Calculated properties

At the r2SCAN and r2SCAN+rVV10 level, BaSnSiSe4 (P21/m, No. 11) (remark: has imaginary modes) shows an optical dielectric constant of 6.84, a refractive index of 2.61, an optical anisotropy Δn of 0.133, a sub-bandgap reflectance of 0.200, an electronic part of the polarisability (αel) of 31.6 Å³ per formula unit and a highest LO frequency of the IR-active modes of 449 1/cm. According to r²SCAN, BaHfGe2O7 (C2, No. 5) has an optical dielectric constant of 3.48, an ionic contribution to the dielectric constant of 9.69, a refractive index of 1.86, an optical anisotropy Δn of 0.056, a sub-bandgap reflectance of 0.091 and an electronic part of the polarisability (αel) of 17.1 Å³ per formula unit. At the r²SCAN level, ordered Hf0.75Zr0.25O2 (P-1, No. 2) shows an optical dielectric constant of 4.62, a min ω_opt(Γ) of 88 1/cm and an ω_max(Γ) with LO–TO splitting of 806 1/cm. At the r2SCANh level, Sr7Mo4O19 (C2/m, No. 12) shows an optical dielectric constant of 4.36, a min ω_opt(Γ) of -57 1/cm and an ω_max(Γ) with LO–TO splitting of 873 1/cm. At the r²SCAN level, La3(BO3)S3 (P-1, No. 2) shows an optical dielectric constant of 5.25, an ionic contribution to the dielectric constant of 10.9, a refractive index of 2.29, an optical anisotropy Δn of 0.068, a sub-bandgap reflectance of 0.154 and an electronic part of the polarisability (αel) of 26.9 Å³ per formula unit. At the r²SCAN level, Ta3Sb(PO4)6 (R3, No. 146) shows an optical dielectric constant of 3.23, an ionic contribution to the dielectric constant of 8.62, a refractive index of 1.80, an optical anisotropy Δn of 0.032, a sub-bandgap reflectance of 0.081 and an electronic part of the polarisability (αel) of 50.1 Å³ per formula unit. At the HSE level, Ba2AgInO4 (P4/mmm, No. 123) shows an optical dielectric constant of 4.10, a refractive index of 2.03, an optical anisotropy Δn of 0.070, a sub-bandgap reflectance of 0.115 and an electronic part of the polarisability (αel) of 18.1 Å³ per formula unit. At the r²SCAN level, geikielite (MgTiO3) (R-3) shows an optical dielectric constant of 4.38, a min ω_opt(Γ) of 227 1/cm, an ω_max(Γ) with LO–TO splitting of 815 1/cm, a lowest polar phonon frequency of 269 1/cm and a zero-frequency birefringence of 1.18. At the HSE06+D3 level, rutile manganese(II) fluoride (remark: D3 may have made this false) shows an optical dielectric constant of 2.29. When it is measured, the electronic permittivity is 2.25 (rutile, single crystal, along c, infrared reflectivity). At the r²SCAN level, high-pressure δ-vanadium pentoxide shows an optical dielectric constant of 7.94, an ionic contribution to the dielectric constant of 84.4, a refractive index of 2.82, an optical anisotropy Δn of 0.843, a sub-bandgap reflectance of 0.227 and an electronic part of the polarisability (αel) of 11.9 Å³ per formula unit. Experimentally, V2O5 (Pmmn) has an electronic permittivity of 4 and a refractive index of 2.42. According to r²SCAN, kesterite CZTS has an optical dielectric constant of 9.27, an ionic contribution to the dielectric constant of 2.52, a refractive index of 3.04, an optical anisotropy Δn of 0.035, a sub-bandgap reflectance of 0.256 and an electronic part of the polarisability (αel) of 27.8 Å³ per formula unit. When it is measured, the electronic permittivity is 7.2 (room-temperature ellipsometry) and the refractive index is 2.812 (at 619.9 nm, 300 K, spectroscopic ellipsometry). At the HSE level, K2PbO3 (P63/mcm) shows an optical dielectric constant of 3.81, a refractive index of 1.95, an optical anisotropy Δn of 0.223, a sub-bandgap reflectance of 0.104 and an electronic part of the polarisability (αel) of 11.2 Å³ per formula unit. According to HSE, CaZr4O9 (C2/m) has an optical dielectric constant of 4.23, a refractive index of 2.06, an optical anisotropy Δn of 0.102, a sub-bandgap reflectance of 0.119 and an electronic part of the polarisability (αel) of 21.5 Å³ per formula unit. According to HSE, Pb2YSbO6 (C2/c, No. 15) has an optical dielectric constant of 4.85, a refractive index of 2.20, an optical anisotropy Δn of 0.021, a sub-bandgap reflectance of 0.141 and an electronic part of the polarisability (αel) of 19.4 Å³ per formula unit. According to r²SCAN, YTiBO5 (C2/c, No. 15) (remark: has imaginary modes) has an optical dielectric constant of 4.77, a refractive index of 2.18, an optical anisotropy Δn of 0.080, a sub-bandgap reflectance of 0.138, an electronic part of the polarisability (αel) of 10.9 Å³ per formula unit and a highest LO frequency of the IR-active modes of 1009 1/cm. According to HSE, Na2CdCl4 (Pbam) has an optical dielectric constant of 2.75, a refractive index of 1.66, an optical anisotropy Δn of 0.040, a sub-bandgap reflectance of 0.061 and an electronic part of the polarisability (αel) of 14.5 Å³ per formula unit.